Volume, by material and method

hexagonal TcOF4: calculated: r2SCAN+rVV10 14.8 Å³/atom | measured: 15.43 Å³/atom (diffraction)
KCuUS3 (Cmcm): calculated: DFT (PBEsol) 22.64 Å³/atom; DFT (r2SCAN) 23.9 Å³/atom; CHGNet 0.3.0 (machine-learned potential) 23.69 Å³/atom; DFT (LDA) 21.58 Å³/atom | measured: 23.66 Å³/atom (293 K, diffraction)
Ba2CuSi2O7 (P-421m): calculated: SevenNet-l3i5 (machine-learned potential) 15.82 Å³/atom; DFT (PBEsol) 15.06 Å³/atom; hybrid DFT (HSE06) 15.3 Å³/atom; r2SCAN0 15.08 Å³/atom; r2SCAN+rVV10 15.09 Å³/atom; MACE-MPA-0 (machine-learned potential) 15.85 Å³/atom; r2SCAN+D4 15.15 Å³/atom; DFT (r2SCAN) 15.27 Å³/atom | measured: 15.19 Å³/atom (diffraction)
RbCd(SCN)3 (P21/c): calculated: DFT (r2SCAN) 22.1 Å³/atom; hybrid DFT (HSE06) 23.26 Å³/atom | measured: 21.67 Å³/atom (diffraction)
RbNdTe4 (P4/nbm): calculated: r2SCAN+rVV10 36.28 Å³/atom; HSE06+D3 34.17 Å³/atom; DFT (PBE) 37.75 Å³/atom; DFT (r2SCAN) 37.32 Å³/atom | measured: 36.10 Å³/atom (diffraction)
Na2HPO3·5H2O (Pmn21): calculated: r2SCAN+rVV10 9.23 Å³/atom; r2SCAN+D3(BJ)-ATM 9.275 Å³/atom; PET-OMat-S+D3(BJ) (machine-learned potential) 9.421 Å³/atom; r2SCAN+D3(BJ) 9.231 Å³/atom; rVV10 9.533 Å³/atom; DFT (r2SCAN) 9.43 Å³/atom | measured: 9.72 Å³/atom (diffraction); 9.40 Å³/atom (diffraction)
Ni2NbSn (Fm-3m): calculated: r2SCANh 14.39 Å³/atom; HSEsol 14.04 Å³/atom; DFT (PBEsol) 14.32 Å³/atom; PBE+D3 14.39 Å³/atom; DFT (LDA) 13.94 Å³/atom; hybrid DFT (HSE06) 14.41 Å³/atom; optB88-vdW 14.85 Å³/atom; PBE0 14.4 Å³/atom | measured: 14.58 Å³/atom (diffraction); 14.74 Å³/atom (diffraction)
LuAu2In (Fm-3m): calculated: hybrid DFT (HSE06) 20.42 Å³/atom; PET-OMAD-S (machine-learned potential) 19.82 Å³/atom; MACE-MPA-0 (machine-learned potential) 20.68 Å³/atom; DFT (PBE) 20.82 Å³/atom; RPBE 21.36 Å³/atom; DFT (PBEsol) 19.73 Å³/atom; DFT (r2SCAN) 20.2 Å³/atom; DFT (LDA) 19.15 Å³/atom | measured: 19.84 Å³/atom (diffraction)
YRh2 (Fd-3m): calculated: PET-OMat (a learned potential that was trained on PBE), at its own relaxed structure and not DFT's 17.88 Å³/atom; PBE0 17.38 Å³/atom; hybrid DFT (HSE06) 17.37 Å³/atom; PET-MAD (a learned potential that was trained on r2SCAN), at its own relaxed structure and not DFT's 17.7 Å³/atom; DFT (PBE) 17.91 Å³/atom; DFT (PBEsol) 17.18 Å³/atom; DFT (LDA) 16.8 Å³/atom; DFT (r2SCAN) 17.57 Å³/atom | measured: 17.56 Å³/atom (diffraction); 17.49 Å³/atom (diffraction); 17.29 Å³/atom (diffraction)
C14H16N6NiO4S2 (P-1): calculated: r2SCAN+rVV10 10.22 Å³/atom | measured: 11.07 Å³/atom (123 K, diffraction)
CeMoBO6 (P21/c): calculated: r2SCAN+U 12.71 Å³/atom | measured: 12.64 Å³/atom (173 K, diffraction)
Sr4Mn3Ge3O15 (P63/m): calculated: DFT (r2SCAN) 13.35 Å³/atom; r2SCAN+U 13.41 Å³/atom | measured: 13.28 Å³/atom (293 K, diffraction)
CsNiCl3 (P63/mmc): calculated: MACE-MPA-0+D3(BJ) (machine-learned potential) 26.76 Å³/atom; hybrid DFT (HSE06) 27.92 Å³/atom; DFT (PBEsol) 25.42 Å³/atom; r2SCAN+U+rVV10 25.92 Å³/atom; PET-OMat-S (machine-learned potential) 27.74 Å³/atom; DFT (r2SCAN) 26.88 Å³/atom; MACE-MPA-0 (machine-learned potential) 28.26 Å³/atom; DFT (PBE) 28.23 Å³/atom | measured: 25.93 Å³/atom (100 K, diffraction)
C5H10ClNO (P212121): calculated: r2SCAN+rVV10 9.08 Å³/atom | measured: 9.62 Å³/atom (200 K, diffraction)
PuB2 (P6/mmm): calculated: DFT (r2SCAN) 11.79 Å³/atom | measured: 11.38 Å³/atom (diffraction); 11.57 Å³/atom (diffraction)
Ni2FeO2(BO3) (Pbam): calculated: r2SCAN+U 9.43 Å³/atom; DFT (r2SCAN) 9.32 Å³/atom | measured: 9.38 Å³/atom (diffraction)